Calculated properties

r2SCAN with HSE06 band edges gives F on O's site in hexagonal InGaO3 (space group P63/mmc) (site 4f at 1/3 2/3 0.09, in the growth that favours it most) a defect formation energy at the valence band maximum (q = +1) of -2.97 eV and a defect formation energy at the valence band maximum (q = 0) of 0.29 eV.

DFT (r2SCAN) gives orthorhombic Mn$_3$CoP$_2$ (space group Pmc2$_1$) a 3d orbital population per Mn atom (occupied states) of 5.8, a manganese 3d band centre (filled states only, Fermi level at zero) of -2.68 eV, a 3d orbital population per Co atom (occupied states) of 8.0, a cobalt 3d band centre (filled states only, Fermi level at zero) of -2.30 eV, a 3p orbital population per P atom (occupied states) of 3.9 and a phosphorus 3p band centre (filled states only, Fermi level at zero) of -5.44 eV.

DFT (r2SCAN) gives rhombohedral Sc$_4$Pd$_2$AgAu (space group R$\bar{3}$m) a (ρλ)_max (worst transport axis) of 10.3 ×10⁻¹⁶ Ω m².

DFT (r2SCAN) predicts that LiTlSiF6 (space group P312) has a CBM effective mass of 0.92 mₑ.

DFT (r2SCAN) predicts that orthorhombic CaGa$_2$N$_2$ (space group Pnnm) has a magnetization M of 0.0 Bohr magnetons per atom.

DFT (r2SCAN) predicts that tetragonal La$_2$Ir$_4$PdGe$_3$ (space group P$\bar{4}$m2) has a D(E$_F$) of 0.42 per eV per atom.

r2SCAN+U predicts that monoclinic Bi$_5$V$_2$O$_{12}$ (space group C2) has a largest local spin moment inside an integration sphere of 0.78 Bohr magnetons.

hybrid DFT (HSE06) gives a substitutional zinc impurity at the silicon site in sinoite (Si$_2$ON$_2$) a zero-phonon line energy E$_{ZPL}$ for capture of an electron by the defect with charge -1 of 4.67 eV, a reorganisation energy λ for electron capture by a centre of charge -1 of 1.00 eV, a mean phonon energy E$_{ph}$ for capture of an electron by the -1 charge state of 98 meV, a HR factor S, lower limit (e⁻ capture, charge state -1) of 10.2, a classical barrier for nonradiative electron capture in the -1 charge state of 3.36 eV and a photoluminescence peak energy for radiative recombination of a conduction-band electron with the defect in charge state -1 of 3.67 eV.

DFT (r2SCAN) predicts that rhombohedral Ca$_2$La$_2$Pd$_3$ (space group R$\bar{3}$m) has an avg. Bader charge (Ca) of 1.26 e, an avg. Bader charge (La) of 1.32 e and an avg. Bader charge (Pd) of -1.72 e.

SevenNet-0 (machine-learned potential) predicts that orthorhombic VNi (space group Amm2) has a minimum optical phonon frequency ω$_{min}$ at the Γ point (imaginary modes negative) of 17.24 cm-1.

DFT (r2SCAN) predicts that orthorhombic RuB$_2$ has a formation enthalpy of -0.3 eV atom⁻¹.

hybrid DFT (HSE06) gives a (001) slab of monoclinic Ag$_2$In$_2$SeS$_3$ (space group C2) (Ag termination above Se, from the bulk band edges) a VBM depth below vacuum of 6.0 eV.

DFT (r2SCAN) gives tetragonal Mg$_5$Au$_4$Zn (space group P4/mmm) a shear elastic modulus of 34.0 GPa, a tensile modulus of 89.9 GPa, a lateral contraction ratio ν of 0.32, a theoretical density of 9.27 g/cm3, a bulk modulus of elasticity of 84.0 GPa and a universal anisotropy index (5G_V/G$_R$ + K$_V$/K$_R$ − 6) of 2.4.

r2SCAN+rVV10 with HSE06 band edges gives the hydrogen interstitial in rhombohedral InGeSe (space group R$\bar{3}$m) (at the allowed chemical potentials that minimize its formation energy) a defect formation energy at the valence band maximum (q = +1) of 1.35 eV and a defect formation energy at the valence band maximum (q = -1) of 2.22 eV.

DFT (r2SCAN) gives rhombohedral CdZnSeS (space group R3m) an energy separation between the two highest valence bands of 0.00 eV.

DFT (r2SCAN) gives Sr5ZnGa6S15 (space group Ama2) an electron mass parallel to the a-axis of 0.25 mₑ, an electron effective mass along the c axis of 0.42 mₑ and an electron effective mass along b of 0.75 mₑ.

DD-RSH-CAM gives interstitial H in Ti3O3N2 (space group Cmcm) a donor level (+/0) above E$_v$ of 3.23 eV and a donor level (+/0) below E$_c$ of 0.01 eV.

r2SCAN+rVV10 with HSE06 band edges predicts that Pm-3m Cu3Au(111) on P63/mmc Sc2O2S(0001) (remark: this method failed a lab check: a barrier's change between two metals on one substrate) has an n-type Schottky barrier height of 1.16 eV and a p-type Schottky barrier height of 2.09 eV.

r2SCAN+SOC predicts that tetragonal C$_2$HK$_5$N$_4$ (space group P4/ncc) has a magnitude of the valence-band spin splitting of 0.00 meV, a linear-in-k valence-band spin-splitting parameter of 0.00 eV Å, a spin splitting of the conduction band of 0.00 meV and a spin-splitting parameter α of the conduction band of 0.00 eV Å.

DFT (r2SCAN) predicts that amorphous AlLaO3 on GaN (remark: a learned potential made the glass) has an insulator density of 4.78 g/cm3 and an insulator's high-frequency relative permittivity ε$_∞$ of 3.42.

r2SCAN+SOC gives orthorhombic AsOF (space group Pna2$_1$) an E$_g$ (r2SCAN+SOC) of 4.54 eV.

vdW-DF-cx gives rhombohedral Tl$_3$AsS$_3$ (space group R3m) ((0001) biaxial strain, ε = -0.8%) an average volume per atom of 26 Å3/atom. As measured, unstrained Tl3AsS3 (R3m) has a volume of 26.41 Å³/atom (diffraction).

HSE06+D3 gives hexagonal YAlO3 (space group P63/mmc) a calculated E$_g$^dir of 5.87 eV.

hybrid DFT (HSE06) gives orthorhombic Rb$_2$VCl$_3$F (space group Immm) a calculated VBM–CBM gap of 4.0 eV.